Computed values

- monoclinic trimethylamine borane (space group No. 14): r2SCAN+rVV10 atomic volume 7.9 A^3/atom [measured: volume = 8.49 Å³/atom (93 K, diffraction)]